Calculated properties

Dy3NSe3 in Pnma by DFT-r2SCAN → bulk modulus K 65 GPa
HgZn3S3Te in P3m1 by Stillinger-Weber (force field) → bulk modulus K 96 GPa
Ba18NiHf8O36 in I4/mmm by DFT-r2SCAN → bulk modulus K 117 GPa
SrCa3Ag in #8 by DFT-r2SCAN → bulk modulus K 20 GPa
C7H16F3NO3S in #2 by r2SCAN+rVV10 → bulk modulus K 10 GPa
YNi4B2 in #136 by DFT-r2SCAN → bulk modulus K 202 GPa
Zr8Sn4CN3 in P-3m1 by DFT-r2SCAN → bulk modulus K 146 GPa
IrPd3Zn4 in P4/mmm by DFT-r2SCAN → bulk modulus K 176 GPa
Pd3Tl2SeS in #160 by MACE-MPA-0 (machine-learned potential) → bulk modulus K 36 GPa
Co5RhS8 in #216 by DFT-r2SCAN → bulk modulus K 114 GPa
Ti45Se16 in C2/m by DFT-r2SCAN → bulk modulus K 128 GPa
BaPdP in #198 by DFT-r2SCAN → bulk modulus K 73 GPa
half-Heusler LiCdAs in #216 by DFT-r2SCAN → bulk modulus K 52 GPa
VCoIr2 in P4/mmm by DFT-r2SCAN → bulk modulus K 278 GPa
wurtzite ZnSe in P63mc by DFT-r2SCAN → bulk modulus K 65 GPa [expt.: ZnSe (zincblende, F-43m): bulk modulus = 60 GPa]
molybdenum borocarbide in #63 by DFT-r2SCAN → bulk modulus K 333 GPa
Rb3VO3S in #11 by DFT-r2SCAN → bulk modulus K 25 GPa
LaNiCu4 in #187 by DFT-r2SCAN → bulk modulus K 118 GPa
Li2ZnSiTe4 in I-42m by r2SCAN+rVV10 → bulk modulus K 34 GPa
CoRhF6 in #2 by r2SCAN+U → bulk modulus K 39 GPa
wurtzite aluminum nitride in #186 by DFT (LDA) → bulk modulus K 211 GPa [expt.: bulk modulus = 207.9 GPa (wurtzite)]
Zr5Co4Zn in P4/mmm by DFT-r2SCAN → bulk modulus K 128 GPa
La6Te3SeS2 in #12 by r2SCAN+rVV10 → bulk modulus K 69 GPa
TiAgAl2 in P4/mmm by DFT-PBEsol → bulk modulus K 118 GPa
In4N2AsSb in #25 by DFT-PBEsol → bulk modulus K 76 GPa
Sc2Rh2In in #71 by DFT-r2SCAN → bulk modulus K 124 GPa
NaCaTi2W2Co4GeAs5 in #6 by DFT-r2SCAN → bulk modulus K 107 GPa
TiGe2F8 in #14 by r2SCAN+rVV10 → bulk modulus K 31 GPa
ZrTiSi2 in #11 by PET-OMat-S (machine-learned potential) → bulk modulus K 141 GPa
SrCaYBiO6 in #2 by DFT-r2SCAN → bulk modulus K 132 GPa
CaCoMnGe2 in #119 by DFT-PBEsol → bulk modulus K 100 GPa
Cu2HgGeSe2S2 in #5 by r2SCAN+rVV10 → bulk modulus K 73 GPa